First-principles data

We ran r2SCAN on Mg8CoSn2 [C2/m] and found that its ρλ figure of merit along the worst transport axis is 35.3 ×10⁻¹⁶ Ω m².
When orthorhombic NbSr₂O₃N(110) [Cmcm, orthorhombic] (terminated by a half layer of O over O, from the bulk band edges) is calculated with r2SCAN, the surface electron affinity is 3.27 eV.
When alpha-germanium monosulfide is calculated with r²SCAN+D4, the calculated band-gap energy is 1.32 eV. In the lab, it shows a band gap of 1.65 eV.
When trigonal Pb₂K₂Ge₂O₇ [P-3, trigonal] is calculated with r2SCAN, the elastic stiffness constant C11 is 101 GPa, the elastic stiffness constant C12 is 40.4 GPa, the elastic stiffness constant C13 is 19.3 GPa, the elastic stiffness constant C33 is 58.5 GPa, the elastic stiffness constant C44 is 17.9 GPa and the elastic stiffness constant C14 is -3.5 GPa.
When cubic Ni₂Sc [Fd-3m, cubic] (under an applied pressure of 10 GPa) is calculated with PBEsol, the average volume per atom is 12.5 Å^3/atom. Measurements on Ni2Sc (Fd-3m) at ambient pressure find a volume of 13.72 Å³/atom (diffraction).
When RbAg2Br3 [Cmcm] is calculated with r²SCAN+rVV10, the bulk elastic modulus is 17 GPa.
We ran HSE06 + SOC on holes in Cs2UO4 [I4/mmm] and found that its peak relaxation-time-normalized power factor at 300 K with S at least 100 μV K⁻¹ in absolute value is 7.9 ×10¹⁰ W/(m K² s).
When Cr4GeSe8 [R-3m] is calculated with r2SCAN, the shear elastic modulus is 25.4 GPa, the elastic modulus (E) is 63.9 GPa, the Poisson's ratio (μ) is 0.26, the volumetric mass density is 5.30 g/cm^3, the bulk modulus is 41.3 GPa and the universal anisotropy index A^U is 0.84.
We ran HSE06 on the point defect V_Si⁰ in cubic antiperovskite Ca₃SiO (calculated in a cell of 40 atoms) (remark: doubtful: the moment doesn't fit the electron count, so bands are partly filled on this k-mesh) and found that its calculated maximum gap around the Fermi energy is 0.330 eV, its calculated gap between the highest occupied and lowest unoccupied levels is 0.000 eV, its total spin magnetic moment of the cell is 1.5 μ_B and its largest local magnetic moment (spin contribution) is 0.024 μ_B. Measurements on undoped Ca3SiO (Pnma) find a band gap of 0.87 eV (powder, diffuse reflectance).
When holes in rhombohedral MgBi₂Se₄ [R-3m, rhombohedral] is calculated with HSE06 + SOC, the largest ratio of power factor to scattering time at 300 K is 2.4 ×10¹⁰ W/(m K² s).
When Cu2B2S3Se [C2] (+2% biaxial strain in the (001) plane) is calculated with r2SCAN (remark: without LO-TO splitting), the maximum zone-center phonon frequency (no LO-TO splitting) is 618 cm^-1.
When a neutral O vacancy in Y2Si2O7 [P21/m] (site 2e at 0.99 0.25 0.34, O-rich) is calculated with r2SCAN, the unrelaxed formation energy E_f is 6.75 eV and the net moment change is 0.0 μ_B.